Simulation summary

Within DFT (r2SCAN), monoclinic calcium monoaluminate (P2₁) is found to have an E_above_hull of 15 meV atom⁻¹, an E_coh per atom of 6.26 eV/atom and a crystal density of 2.94 g cm⁻³. Experiment gives CaAl2O4 (P21/c) a density of 2.98 g/cm³ (printed as relative density).

triclinic Cu₆OF₁₁ (P1) was studied in DFT (r2SCAN), where its E_above_hull equals 38 meV atom⁻¹, its E_coh per atom equals 3.68 eV/atom and its crystal density equals 5.01 g cm⁻³.

cubic CeCd₁₁ intermetallic (Pm3̄m) was studied in DFT (r2SCAN) (remark: One compound that might be among its lowest competing phases, Ce2Cd17 (from the Materials Project, space group P6_3/mmc, with 38 atoms in its primitive cell), went uncalculated, so the energy above the hull may be too low), where its E_above_hull equals 0.0 meV atom⁻¹.

monoclinic Ag₂CmO₄ (C2/c) was studied in DFT (r2SCAN), where its E_above_hull equals 0.0 meV atom⁻¹, its E_coh per atom equals 4.39 eV/atom, its crystal density equals 9.49 g cm⁻³, its net magnetic moment equals 6 μB per formula unit and its heat of formation with spin-orbit effects included equals -1.405 eV/atom.

Within DFT (r2SCAN), tetragonal Cu₂NaPSe₄ (I4̄2m) is found to have an E_above_hull of 27 meV atom⁻¹, an E_coh per atom of 3.22 eV/atom and a crystal density of 4.61 g cm⁻³.

rhombohedral Rb₂LiGa₃F₁₂ (rubidium lithium gallium fluoride) (R3̄m) was studied in DFT (r2SCAN), where its E_above_hull equals 8 meV atom⁻¹, its E_coh per atom equals 4.25 eV/atom and its crystal density equals 3.95 g cm⁻³.

Within r2SCAN+rVV10, C12H17NO6 (P21) is found to have an E_above_hull of 148 meV atom⁻¹, an E_coh per atom of 4.73 eV/atom and a crystal density of 1.50 g cm⁻³.

monoclinic La₂InAlO₆ (lanthanum indium aluminum oxide) (P2₁/c) was studied in DFT (r2SCAN), where its E_above_hull equals 37 meV atom⁻¹, its E_coh per atom equals 6.26 eV/atom and its crystal density equals 6.85 g cm⁻³.

Within r2SCAN+U, AgCuMgF6 (C2/c) is found to have an E_above_hull of 38 meV atom⁻¹ and a crystal density of 4.58 g cm⁻³.

tetragonal CdSb₂ (cadmium antimonide) (P4₃2₁2) was studied in r2SCAN+rVV10, where its E_above_hull equals 37 meV atom⁻¹, its E_coh per atom equals 2.32 eV/atom, its crystal density equals 5.58 g cm⁻³ and its heat of formation with spin-orbit effects included equals -0.018 eV/atom.

Within r2SCAN+rVV10, monoclinic Tl₃Y₂AcTe₆ (thallium yttrium actinium telluride) (C2/m) is found to have an E_above_hull of 18 meV atom⁻¹, an E_coh per atom of 4.15 eV/atom, a crystal density of 6.86 g cm⁻³ and a heat of formation with spin-orbit effects included of -1.223 eV/atom.

Within DFT (r2SCAN), NaY(CN2)2 (Pbcn) is found to have an E_above_hull of 0.0 meV atom⁻¹, an E_coh per atom of 5.82 eV/atom and a crystal density of 2.79 g cm⁻³.

cubic zinc(II) sulfate (F4̄3m) was studied in DFT (r2SCAN), where its E_above_hull equals 97 meV atom⁻¹, its E_coh per atom equals 4.10 eV/atom and its crystal density equals 2.27 g cm⁻³. Experimentally, ZnSO4 (Pnma) has a cohesive energy of 4.1267 eV per atom (atomisation enthalpy at 298 K). Experimentally, ZnSO4 (orthorhombic, Pnma) has a density of 3.8 g/cm³ (298 K).

monoclinic C₃H₅NO₃ (P2₁/c) was studied in r2SCAN+rVV10, where its E_above_hull equals 153 meV atom⁻¹, its E_coh per atom equals 4.66 eV/atom and its crystal density equals 1.69 g cm⁻³.

Within DFT (r2SCAN), orthorhombic yttrium oxide fluoride (Pnma) is found to have an E_above_hull of 19 meV atom⁻¹, an E_coh per atom of 6.80 eV/atom and a crystal density of 5.00 g cm⁻³. Experimentally, YOF (rhombohedral, R-3m) has a density of 5.23 g/cm³ (powder, X-ray density, X-ray diffraction).

Within DFT (r2SCAN), trigonal Al₂SrGe₂O₈ (P3̄) is found to have an E_above_hull of 12 meV atom⁻¹, an E_coh per atom of 5.70 eV/atom and a crystal density of 3.63 g cm⁻³.